Calculated properties

Q: What does HSE06 hybrid DFT give for Li₃Ga(BO₃)₂ in P1̄?
A: The theoretical minimum direct band gap is 6.36 eV and the theoretical band gap in the presence of spin-orbit coupling is 6.20 eV.

Q: What does r2SCAN+rVV10 give for Tl2PdI2Br2 in Pmm2?
A: The theoretical minimum direct band gap is 0.97 eV and the theoretical band gap in the presence of spin-orbit coupling is 0.53 eV.

Q: What does HSE06 hybrid DFT give for CdAu2GeS4 in Pna21?
A: The theoretical minimum direct band gap is 2.92 eV.

Task: estimate the HSE06 hybrid DFT result for HoAuS2 in R-3m (remark: 4f levels left out).
Answer: theoretical minimum direct band gap 3.47 eV

Task: estimate the HSE06 hybrid DFT result for Nd2CuTiO6 in P21/c (remark: 4f levels left out).
Answer: theoretical minimum direct band gap 3.34 eV

Task: estimate the r2SCAN meta-GGA result for YIn(PO₄)₂ in I4̄m2.
Answer: theoretical minimum direct band gap 4.14 eV

Q: What does HSE06 hybrid DFT give for C₁₁H₁₂N₄S₂ in P1̄?
A: The theoretical minimum direct band gap is 2.91 eV and the theoretical band gap in the presence of spin-orbit coupling is 2.81 eV.

Q: What does r2SCAN meta-GGA give for NaBaPdF6 in C2?
A: The theoretical minimum direct band gap is 1.18 eV.

Task: estimate the HSE06 hybrid DFT result for CrZrTaO6 in P42nm.
Answer: theoretical minimum direct band gap 4.20 eV and theoretical band gap in the presence of spin-orbit coupling 4.04 eV

Task: estimate the HSE06 hybrid DFT result for AgMgGaSe₃ in Cm.
Answer: theoretical minimum direct band gap 1.36 eV and theoretical band gap in the presence of spin-orbit coupling 1.29 eV

Task: estimate the HSE06 hybrid DFT result for Rb₂Np₃IrO₁₂ in R3̄m.
Answer: theoretical minimum direct band gap 1.12 eV

Task: estimate the HSE06 hybrid DFT result for Ac₂S₃ in R3̄c.
Answer: theoretical minimum direct band gap 4.05 eV

Task: estimate the HSE06 hybrid DFT result for YCrCl₆ in C2.
Answer: theoretical minimum direct band gap 4.16 eV

Q: What does HSE06 hybrid DFT give for NaPaBrCl4 in C2/m?
A: The theoretical minimum direct band gap is 3.05 eV.

Q: What does HSE06 hybrid DFT give for TlTeI₃ in P2₁/c?
A: The theoretical minimum direct band gap is 1.94 eV, the D_calc is 5.08 g cm⁻³ and the energy above the convex hull of competing phases is 41 meV/atom.

Q: What does HSE06+D3 give for MgMoF₈ in P2/c?
A: The theoretical minimum direct band gap is 4.33 eV and the D_calc is 3.34 g cm⁻³.

Q: What does HSE06 hybrid DFT give for Yb₅PtSe₄ in I4/m?
A: The theoretical minimum direct band gap is 1.66 eV and the theoretical band gap in the presence of spin-orbit coupling is 0.91 eV.

Task: estimate the HSE06 hybrid DFT result for Tl₂BaNbBr₈ in P2/m.
Answer: theoretical minimum direct band gap 1.73 eV

Q: What does r2SCAN+rVV10 give for C₁₀H₆F₃N in P2₁2₁2₁?
A: The theoretical minimum direct band gap is 3.23 eV.

Q: What does HSE06 hybrid DFT give for RbBF₄ in Pnma?
A: The theoretical minimum direct band gap is 10.36 eV and the theoretical band gap in the presence of spin-orbit coupling is 10.32 eV.

When AgInO2 (R-3m) is measured, the smallest direct gap is 3.0 eV (3-layer polytype, powder, diffuse reflectance).
Task: estimate the HSE06 hybrid DFT result for delafossite AgInO2 in R-3m.
Answer: theoretical minimum direct band gap 2.56 eV

Task: estimate the HSE06 hybrid DFT result for Cu₂C₅NH₁₂Br₃ in P1̄.
Answer: theoretical minimum direct band gap 3.73 eV and theoretical band gap in the presence of spin-orbit coupling 3.70 eV

Task: estimate the HSE06 hybrid DFT result for Cs3WF6 in P4/mnc.
Answer: theoretical minimum direct band gap 2.65 eV

Task: estimate the r2SCAN+rVV10 result for C2H13B11KNO in C2/m.
Answer: theoretical minimum direct band gap 5.07 eV